DFT results

Calculations on SrP₂F₁₂ in P-4m2, no. 115 with r2SCAN+rVV10 yield a VB1–VB2 splitting of 0.00 eV.
With r2SCAN meta-GGA, we obtain for Sc2Ni3 in Immm a R(450 nm) of 55 %, a R(550 nm) of 56 %, a R(633 nm) of 59 % and a R(650 nm) of 59 %.
Calculations on PdHg₃Mg₈S₁₂ in P1, no. 1 with HSE06 hybrid DFT yield a computed energy band gap of 1.6 eV.
As measured, Sb2Te3 (R-3m) has a shear modulus of 18 GPa (polycrystal, 300 K, resonant ultrasound) and a Young's modulus of 45 GPa (polycrystal, 300 K, resonant ultrasound). With rVV10, we obtain for rhombohedral Sb₂Te₃ an orientation-averaged shear modulus G of 20.3 GPa, an isotropic Young's modulus of 50.9 GPa, an isotropic transverse contraction ratio of 0.255, an elastic stiffness coefficient c11 of 71.3 GPa, an elastic stiffness coefficient c12 of 18.6 GPa and an elastic stiffness coefficient c13 of 24.0 GPa.
With DFT-LDA, we obtain for V₃TiO in P4/nmm, no. 129 (compare: mixture) a computed Eg (LDA) of 0.00 eV.
With the RPA on formation and cohesion (on r2SCAN's orbitals), we obtain for In₅Sc₃ in Cmmm, no. 65 (remark: from fcc In) a formation energy in the random phase approximation of -0.402 eV per atom.
Calculations on a (010)-oriented GaDy surface in Cmcm, no. 63 with r2SCAN meta-GGA yield a work function φ of 3.0 eV.
Calculations on Ta₃ScCa₃N₈ in R-3m, no. 166 with HSE06 hybrid DFT yield a computed min. direct gap of 0.67 eV, a computed fundamental gap including spin–orbit effects of 0.64 eV and a computed minimum direct band gap with spin-orbit coupling of 0.64 eV.
With r2SCAN meta-GGA, we obtain for Zn₂Pd₆Fe in P4₂/mnm, no. 136 a net magnetization of 0.38 T and a spin polarization at EF of -12 %.
Calculations on enargite-type Cu₃PS₄ with r2SCAN meta-GGA yield a computed min. direct gap of 1.45 eV.
With r2SCAN+rVV10, we obtain for the Zr(0001)/SiS₂(100) interface (remark: this method failed a lab check: work of separation) a work of separation (WoS) of 2.34 J m⁻².
Calculations on Cu2ZnGeTe4 in I-42m with HSE06 hybrid DFT yield a computed energy band gap of 0.4 eV.
With HSE06 hybrid DFT, we obtain for GeAsN₃ in P2₁, no. 4 a computed energy band gap of 4.1 eV.
Calculations on PtW in Pmma, no. 51 with vdW-DF2 yield a ΔEf of -0.2 eV per atom.
Calculations on Sc₃Cu₃SiSe₈ in P-4, no. 81 (-2.4% biaxial strain in the (001) plane) with r2SCAN+SOC yield a volume per atom of 24 A^3/atom.
Calculations on Ga₃Ir₂RhTi₃ in P-62m, no. 189 with r2SCAN meta-GGA yield a shear modulus of 87.3 GPa, a Young's modulus of 228 GPa, a Poisson's ratio of 0.30, a density of 10.4 g/cm^3, an inverse volume compressibility of 192 GPa and a universal anisotropy index (5G_V/GR + KV/KR − 6) of 0.15.
With r2SCAN's bands with HSE06's correction to the gap (with spin-orbit coupling), we obtain for sulvanite-type VCu₃Te₄ (temperature: 600, carriers: electrons, doping: 19) a computed fundamental gap including spin–orbit effects of 1.02 eV.
With rMGGAC, we obtain for Ir_P (site 1 of 5) in BeP₂ in C2/c, no. 15 (1 in 16) a computed largest gap near EF of 1.118 eV and a computed ε(lowest unoccupied) − ε(highest occupied) of 1.118 eV.
Calculations on a CuGaS₂(101)/CuAlS₂(101) heterostructure, lattice match 2 with HSE06 hybrid DFT (remark: not checked against measurements) yield a valence band discontinuity ΔEv (positive if higher in the film) of 0.24 eV and a conduction band discontinuity ΔEc (positive if higher in the film) of -0.70 eV.
With DFT (PBEsol), we obtain for Cd substituting for In in InSn in P-6m2 (1 in 18) (remark: doubtful) a DOS within ~0.4 eV of EF of 0.492 states/eV per atom.
Calculations on CrW₃O₁₂ in Cm, no. 8 (at 15 GPa) with DFT (PBEsol) yield a volume per atom of 13 A^3/atom.
Calculations on SrCuMnSe3 in P21/m with r2SCAN meta-GGA yield a 3d-projected electron count per Cu site in the occupied bands of 9.7, an occupied Cu 3d band center relative to the Fermi level of -2.31 eV, a 3d-projected electron count per Mn site in the occupied bands of 5.3, an occupied Mn 3d band center relative to the Fermi level of -3.35 eV, a 4p-projected electron count per Se site in the occupied bands of 5.0 and an occupied Se 4p band center relative to the Fermi level of -2.90 eV.
Calculations on Zn(NH3)2Cl2 in Ima2 with r2SCAN with spin–orbit coupling yield a VB spin splitting of 0.00 meV and an energy separation of the spin-split conduction bands of 0.00 meV.
Calculations on HfNi4Cu in F-43m with DFT (PBEsol) yield an intrinsic resistivity at 300 K of 14 μΩ·cm.